Simulation summary

Task: estimate the VASP (PBEsol with hybrid band edges) result for SnSe grown at 400 °C with anion share 0.9, incorporating 40% SnS and 10^20.3 sodium atoms per cm³ (remark: in holes, at the solubility limit).
Answer: log10 of the doping limit per cm³ 19.83

Q: What does PET-MAD-S 1.6 (machine-learned potential) give for antifluorite Li₂Te (ε_[111] = +1.2%, uniaxial)?
A: The energy relative to the unstrained cell is 0.573 meV/atom and the uniaxial stress, positive in tension is 0.625 GPa.

Task: estimate the r²SCAN+U result for FeNiRb₂O₄ (I4̄, no. 82).
Answer: density 4.39 g/cm³ and energy above competing phases 24 meV/atom

Q: What does the Bethe-Salpeter equation (on r²SCAN's bands) give for C₆H₄O₄N₄ (P1̄, no. 2)?
A: The binding energy of the lowest singlet exciton by the Bethe-Salpeter equation is 0.900 eV and the splitting between the lowest singlet and triplet excitons is 1386.0 meV.

Task: estimate the hybrid DFT (HSE06) result for Tl3SrInTe3 (Fmm2).
Answer: calculated band gap 0.3 eV

Task: estimate the DFT (PBE) result for Rh₂CoNb₅ (P4̄m2, no. 115).
Answer: density 9.30 g/cm³, cohesive energy 6.63 eV/atom and states at Fermi level 1.21 per eV per atom

Q: What does HSEsol give for PbTlI₃ (Cmcm, no. 63)?
A: The net magnetic moment is 0.0 μB per atom.

Q: What does hybrid DFT (HSE06) give for GaHgF₄ (P1̄, no. 2)?
A: The calculated band gap is 3.4 eV.

Q: What does r²SCAN+rVV10 give for KH₄ClF₄ (R3, no. 146)?
A: The density is 1.73 g/cm³ and the cohesive energy is 3.28 eV/atom.

Task: estimate the DFT (r2SCAN) result for alpha-Pd₃Nb.
Answer: density of states within about 0.2 eV of the Fermi level 0.442 states/eV per atom and mean Fermi velocity 4.828 10⁵ m/s

Q: What does DFT (r2SCAN) give for BiHo₃O₃ (C2/m, no. 12) (remark: 4f moments left out)?
A: The net magnetic moment is 0.0 μB per atom.

Task: estimate the DFT-LDA result for rhombohedral LaAlO3 (R-3c) (+0.8% uniaxial strain along [1-100]).
Answer: mean transverse strain -0.224 %

Task: estimate the DFT (PBEsol) result for antifluorite Be₂C (+0.8% biaxial strain parallel to (001)).
Answer: volume 7 Å³ per atom
Experimentally, unstrained Be2C (Fm-3m) has a volume of 6.77 Å³/atom (diffraction).

Task: estimate the DFT (r2SCAN) result for Na2ZnSi (Cmcm).
Answer: density 2.56 g/cm³, energy above competing phases -37 meV/atom, cohesive energy 2.17 eV/atom and states at Fermi level 0.056 per eV per atom

Q: What does HSE06's form, relaxed give for ZnMg₃O₄ (I4/mmm, no. 139) (share: 41.5)?
A: The hole self-trapping energy in the relaxed hybrid is 0.00 eV and the depth of the self-trapped hole's level in the relaxed hybrid is 0.00 eV.

Q: What does r²SCAN+U give for Ca2VTcO6 (P21/c)?
A: The net magnetic moment is 0.0 μB per atom.

Task: estimate the DFT (PBE) result for rock-salt LaS (Fm-3m).
Answer: elastic constant C11 195.2 GPa, elastic constant C12 26.58 GPa, elastic constant C44 19.80 GPa, Poisson's ratio (Hill average) 0.305, longitudinal speed of sound in a polycrystal 4.883 km/s and transverse speed of sound in a polycrystal 2.586 km/s

Q: What does DFT (PBE) give for CuAu-ordered GaAlAs₂?
A: The highest zone-centre vibration of the computed cell is 358.4 cm⁻¹ and the energy of mixing from GaAs and AlAs in the F-43m structure is 2.971 meV/atom.

Q: What does r²SCAN+rVV10 give for OsSbP (P2₁/c, no. 14)?
A: The density is 10.62 g/cm³, the energy above competing phases is 75 meV/atom and the cohesive energy is 5.24 eV/atom.

Task: estimate the r²SCAN+rVV10 result for CrRbCl₃ (C2/c, no. 15).
Answer: density 3.16 g/cm³, energy above competing phases 17 meV/atom and cohesive energy 3.54 eV/atom

Q: What does DFT (r2SCAN) give for PdHgF₄ (P2₁/c, no. 14)?
A: The volume is 14 Å³ per atom.

Task: estimate the DFT (r2SCAN) result for KIF₆ (R3, no. 146).
Answer: calculated band gap 4.9 eV

Q: What does DD-r²SCANH with spin-orbit coupling give for Bi₂Pb₅O₄F₈ (P1̄, no. 2)?
A: The calculated band gap is 4.5 eV.

Task: estimate the PET-MAD-S 1.6 (machine-learned potential) result for TaW₇ (P4̄m2, no. 115).
Answer: volume 16 Å³ per atom